Task: estimate the r²SCAN+rVV10 result for BiAsTeSe2 (R3m) (300 K).
Answer: median group velocity v_g of the heat carriers in the most thermally resistive direction 1.2 km s⁻¹ and median phonon scattering time for heat-carrying modes in the direction of poorest heat conduction 66 ps

Q: What does r²SCAN with HSE06 band edges give for Si_V in BiZn2VO6 (P-1) (remark: further charges may be stable)?
A: The (0/−) CTL above the VBM is 0.93 eV and the (0/−) CTL below the CBM is 3.11 eV.

Task: estimate the HSE06 hybrid DFT result for H_i in MgGa2Se2S2 (R-3m).
Answer: (+/−) CTL above the VBM 2.02 eV and (+/−) CTL below the CBM 0.36 eV

Task: estimate the r2SCAN meta-GGA result for La2Ga3Si2 (C2/m).
Answer: hyperbolic bandwidth 0.00 eV and average interband ε₂ between 800 and 2500 nm 46

Task: estimate the DFT (PBEsol) result for HfZr2Ti6CN2 (Cm).
Answer: v_L (polycrystal) 6.376 km s⁻¹, speed of sound (shear waves, polycrystal) 3.666 km s⁻¹ and Debye temperature from elastic wave velocities 493.1 K

Q: What does r2SCAN meta-GGA give for CaCuSi (P6_3/mmc)?
A: The L* value is 85, the CIE a* is -5, the b* coordinate in CIELAB colour space is 1 and the CIELAB chroma is 5.

Q: What does r²SCAN+D3(BJ) give for C13H10N4O5 (C2) (at 2 GPa)?
A: The cell length a is 19.73 Å, the cell length b is 4.636 Å, the unit-cell edge length c is 6.498 Å, the ρ is 1.802 g/cm3, the average distance from each atom to its closest neighbor is 1.146 Å and the shortest O nearest-neighbour distance is 1.223 Å.
As measured, C13H10N4O5 (C2) has a = 20.95, b = 4.712, c = 6.715 Å (single crystal, single-crystal X-ray diffraction, on the paper's own axes).

Task: estimate the r2SCAN meta-GGA result for Ba2Mg17 (R-3m).
Answer: ΔE_f -0.07 eV/atom

Q: What does HSE06 hybrid DFT give for O_i in barium trimolybdate (P2_1/c)?
A: The (+/0) CTL above the VBM is 1.62 eV, the (+/0) CTL below the CBM is 2.15 eV, the (0/2−) CTL above the VBM is 2.99 eV and the (0/2−) CTL below the CBM is 0.77 eV.

Task: estimate the HSE06 hybrid DFT result for LaTh2CuAs4 (I-42d).
Answer: theoretical direct gap E_g^dir 0.62 eV

Q: What does r²SCAN + SOC give for MgFe2B4 (Immm)?
A: The MAE per unit volume is 0.73 MJ/m³ and the magneto-crystalline anisotropy energy E_MCA is 0.13 meV per magnetic atom.

Task: estimate the r2SCAN meta-GGA result for Ti2MoAu (P4/mmm).
Answer: Ti-site V_zz 1.73 ×10²¹ V/m², EFG asymmetry (Ti) 0.00, magnitude of C_Q(Ti) 10.3 MHz, maximum titanium nuclear quadrupole resonance (NQR) frequency 2.21 MHz, Mo-site V_zz 9.46 ×10²¹ V/m² and EFG asymmetry (Mo) 0.00